Experimental results

Experiments find that Bi2La2Ti3O12 (Aurivillius n=3, I4/mmm, Z = 2) has a cell volume V of 481.5 Å³.
Experiments find that YbSiPd2 (Pnma, Z = 4, 298 K, diffraction) has a cell volume V of 270.8 Å³.